How well do first-principles methods describe YbAgGe (P-62m)?

### C44
| source | value | notes |
|---|---|---|
| expt. | 34.4 GPa | single crystal, 4.2 K, zero magnetic field, ultrasonic phase comparison |
| PBE+D3 | 56.6 GPa | calculated |
| revPBE | 43.9 GPa | calculated |
| DFT-LDA | 60.1 GPa | calculated |
| optB86b-vdW | 51.9 GPa | calculated |
| BEEF-vdW | 44.1 GPa | calculated |
| r2SCAN meta-GGA | 53.12 GPa | calculated |
| vdW-DF-cx | 56 GPa | calculated |
| OFR2 | 54.4 GPa | calculated |
| DFT (PBEsol) | 56.3 GPa | calculated |
| BLYP | 34.2 GPa | calculated |
| rVV10 | 44.7 GPa | calculated |
| revPBE+D3 | 61.1 GPa | calculated |
| DFT (PBE) | 47.5 GPa | calculated |
| vdW-DF2 | 32 GPa | calculated |

### Band gap
| source | value | notes |
|---|---|---|
| expt. | 0 eV | ZrNiAl type, a metal, no gap |
| HSE06 hybrid DFT | 0.00 eV | calculated |
| DFT (PBEsol) | 0.00 eV | calculated |
| HSE12 | 0.00 eV | calculated |
| r2SCAN meta-GGA | 0.00 eV | calculated |
| WC | 0.00 eV | calculated |

### C33
| source | value | notes |
|---|---|---|
| expt. | 39.7 GPa | ZrNiAl type, single crystal, 4.2 K, ultrasonic phase comparison |
| revPBE | 84.2 GPa | calculated |
| BLYP | 72.4 GPa | calculated |
| rev-vdW-DF2 | 100 GPa | calculated |
| vdW-DF2 | 56.1 GPa | calculated |
| BEEF-vdW | 78.9 GPa | calculated |
| DFT-LDA | 122 GPa | calculated |
| SCAN | 115 GPa | calculated |
| vdW-DF-cx | 109 GPa | calculated |
| DFT (PBE) | 92.5 GPa | calculated |
| AM05 | 110 GPa | calculated |
| r2SCAN meta-GGA | 109 GPa | calculated |
| OFR2 | 115 GPa | calculated |
| DFT (PBEsol) | 110 GPa | calculated |
| PBE+D3 | 106 GPa | calculated |

### Lattice constant c
| source | value | notes |
|---|---|---|
| expt. | 4.139 Å | diffraction |
| expt. | 4.14 Å | ZrNiAl type, 298 K |
| DFT (PBEsol) | 4.207 Å | calculated |
| r2SCAN meta-GGA | 4.239 Å | calculated |
| revTPSS | 4.236 Å | calculated |
| DFT-LDA | 4.169 Å | calculated |
| vdW-DF-cx | 4.214 Å | calculated |
| r2SCAN+D4 | 4.224 Å | calculated |
| HSE06 hybrid DFT | 4.437 Å | calculated |
| DFT (PBE) | 4.273 Å | calculated |
| PBE0 | 4.407 Å | calculated |
| MS2 | 4.226 Å | calculated |
| rev-vdW-DF2 | 4.233 Å | calculated |
| rVV10 | 4.276 Å | calculated |
| revPBE+D3 | 4.195 Å | calculated |
| HSEsol | 4.38 Å | calculated |

### C66
| source | value | notes |
|---|---|---|
| expt. | 25 GPa | ZrNiAl type, single crystal, 4.2 K, ultrasonic phase comparison |
| rev-vdW-DF2 | 30.4 GPa | calculated |
| DFT (PBEsol) | 34.9 GPa | calculated |
| DFT-LDA | 37.9 GPa | calculated |
| OFR2 | 33.5 GPa | calculated |
| RPBE | 25.6 GPa | calculated |
| AM05 | 35.1 GPa | calculated |
| r2SCAN+D3 | 31.8 GPa | calculated |
| vdW-DF2 | 17.1 GPa | calculated |
| DFT (PBE) | 28.8 GPa | calculated |
| vdW-DF-cx | 34.1 GPa | calculated |
| revPBE | 26.5 GPa | calculated |
| revPBE+D3 | 37.3 GPa | calculated |
| BEEF-vdW | 25.4 GPa | calculated |
| PBE+D3 | 34.5 GPa | calculated |

### Lattice constant a
| source | value | notes |
|---|---|---|
| expt. | 7.052 Å | diffraction |
| expt. | 7.05 Å | hexagonal ZrNiAl-type, 300 K, diffraction |
| DFT (PBEsol) | 7.011 Å | calculated |
| r2SCAN meta-GGA | 7.108 Å | calculated |
| r2SCAN0 | 7.045 Å | calculated |
| HSEsol | 6.995 Å | calculated |
| DFT-LDA | 6.903 Å | calculated |
| r2SCAN+D4 | 7.078 Å | calculated |
| RPBE | 7.28 Å | calculated |
| HSE06 hybrid DFT | 7.113 Å | calculated |
| revPBE+D3 | 7.004 Å | calculated |
| optB88-vdW | 7.161 Å | calculated |
| DFT (PBE) | 7.172 Å | calculated |
| BLYP | 7.381 Å | calculated |
| revPBE | 7.249 Å | calculated |
| PBE0 | 7.128 Å | calculated |